Compound, Symmetry, System, Theory, Remark, Result, observed
Rb2GdTbS4, "P-3m1, #164", -, r2SCAN+rVV10, -, net moment without the 4f moments of Tb 0.00 μB per formula unit, -
YCo6P4, "P-6m2, #187", -, r²SCAN, -, shear modulus 107 GPa; Young's modulus 271 GPa; Poisson ratio 0.27; density 7.30 g/cm³; hydrostatic bulk modulus 200 GPa; universal anisotropy index 0.15, -
Ba4Si3Br2, "P21/c, #14", -, r2SCAN+rVV10, -, distance to the next valence band 0.00 eV, -
Ag2Se, Pnma, holes, r2SCAN + spin-orbit coupling, "The undoped crystal's own electrons and holes change the coefficient by 10 μV/K or more up to 10¹⁹ per cm³ at 300 K, up to 10²⁰ at 600 K and up to 10²⁰ at 900 K, and the second set's often at heavier doping and lower temperature too. Those values hang on the gap, and on giving electrons and holes the same relaxation time. r2SCAN usually makes a gap too narrow. HSE06 gives these bands a gap of 0.28 eV", Seebeck coefficient at 300 K (doping 1e+18 per cm³) 34 μV/K; Seebeck coefficient at 300 K (doping 1e+19 per cm³) 172 μV/K; Seebeck coefficient at 300 K (doping 1e+20 per cm³) 206 μV/K; Seebeck coefficient at 300 K (doping 1e+21 per cm³) 68 μV/K, -
SrCa7Mn8O21, "P1, #1", -, HSE, -, calculated band gap 0.00 eV, -
CuSc2SeS3, "R-3m, #166", -, r²SCAN, -, absorption of a small sphere in water (400 to 700 nm) 6.6 μm²/μm³; absorption of a small sphere in water (700 to 1350 nm) 18 μm²/μm³, -
K2MnCl4F2, "C2/m, #12", -, r2SCAN+U shifted to the HSE06 gap, -, calculated onset above band gap 0.18 eV; onset of direct absorption at 10 per μm 2.80 eV; direct absorption at 589 nm 0.00 per μm; efficiency of an ideal solar cell 0.5 μm thick by direct absorption 12.7 %, -
Nb2CoIr5, "Amm2, #38", -, r²SCAN, -, formation energy -0.58 eV per atom, -
Cu4Au4In, "I4/m, #87", -, r²SCAN, -, formation energy -0.04 eV per atom, -
Ti8C4O3, C2/m, -, r2SCAN+DMFT at 600 K with a fixed double counting, -, "magnetic ions' share of the states at the poorer edge of the gap by DMFT, taken as 0 if there is no gap or a wide band sets it 0.00 %", -
CV2, "P-3m1, #164", uniaxial strain ε = +1.2% along [11-20], PET-MAD-S 1.6 (machine-learned potential), -, volume 10.8 Å³ per atom, unstrained CV2 (Pbcn): volume 10.99 Å³/atom (diffraction)
Cmcm CsCuO(100)/R-3c Al2O3(01-12), -, -, r2SCAN+rVV10 with HSE06 band edges, -, valence offset (film less substrate) 2.09 eV; conduction offset (film less substrate) -3.92 eV, -
yttrium chromium borate, "R32, #155", -, r2SCAN+U, -, bulk over shear modulus 2.57; longitudinal sound speed 8.45 km/s; transverse sound speed 4.28 km/s; mean sound speed 4.80 km/s; Debye temperature 670 K; minimum lattice thermal conductivity 2.1 W/(m K), -
R-3m PtCoO2(0001) on an I-42d CuBSe2(110) substrate, -, -, r2SCAN+rVV10, -, shortest distance across 2.01 Å; interface dipole 0.82 eV, -
BaSrGaGeN, "P21/m, #11", conduction electrons, r2SCAN + spin-orbit coupling, "The undoped crystal's own electrons and holes change the coefficient by 10 μV/K or more up to 10¹⁹ per cm³ at 300 K, up to 10²⁰ at 600 K and up to 10²⁰ at 900 K, and the second set's often at heavier doping and lower temperature too. Those values, of which some even have their sign reversed, hang on the gap, and on giving electrons and holes the same relaxation time. r2SCAN usually makes a gap too narrow. HSE06 gives these bands a gap of 0.37 eV", Seebeck coefficient at 900 K (doping 1e+18 per cm³) 70 μV/K; Seebeck coefficient at 900 K (doping 1e+19 per cm³) 56 μV/K; Seebeck coefficient at 900 K (doping 1e+20 per cm³) -76 μV/K; Seebeck coefficient at 900 K (doping 1e+21 per cm³) -82 μV/K, -
La2FeCo, "R3m, #160", -, r2SCAN+rVV10, -, reflectance (450 nm) 55 %; reflectance (550 nm) 54 %; reflectance (633 nm) 56 %; reflectance (650 nm) 56 %, -
HfZrTiNi3PdAs4, "Pm, #6", -, r²SCAN, -, resistivity times mean free path along worst axis 252 ×10⁻¹⁶ Ω m², -
Ni8Ge2P, "Immm, #71", -, r²SCAN, -, colour CIELAB (L*) 79; colour CIELAB (a*) 0.00; colour CIELAB (b*) 9; colour CIELAB (C*) 9, -
SrNiH6, "R-3m, #166", -, r²SCAN, -, net magnetic moment 0.00 μB per atom, -
V4MnSi3, "I4/mcm, #140", -, r²SCAN, -, formation energy -0.57 eV per atom, -
CoMn2Se4, C2/m, -, r²SCAN, -, states at the Fermi level per eV per atom of its element (Co 3d) 0.36; states at the Fermi level per eV per atom of its element (Mn 3d) 0.23; states at the Fermi level per eV per atom of its element (Se 4p) 0.41, -
glassy TeO2, -, strontium substitutional on tellurium, HSE, this method failed its lab check; a learned potential made the glass; the carrier often lies away from the defect, standard deviation over sites of the transition level above valence band (0/-1) 0.30 eV; standard deviation over sites of the transition level above valence band (-1/-2) 0.10 eV; standard deviation over sites of the transition level above valence band (0/-2) 0.18 eV, -
InSn2Te3, "Immm, #71", -, r2SCAN+rVV10, -, nearest neighbours (In–Te) 3.13 Å; nearest neighbours (Sn–Te) 3.13 Å, -
SrMn3(PO4)3, "Imma, #74", -, r2SCAN+U, -, "rms displacement at 298 K (Sr, a) 0.094 Å; rms displacement at 298 K (Sr, b) 0.100 Å; rms displacement at 298 K (Sr, c) 0.080 Å; rms displacement at 298 K (Mn, a) 0.080 Å; rms displacement at 298 K (Mn, b) 0.074 Å; rms displacement at 298 K (Mn, c) 0.082 Å", -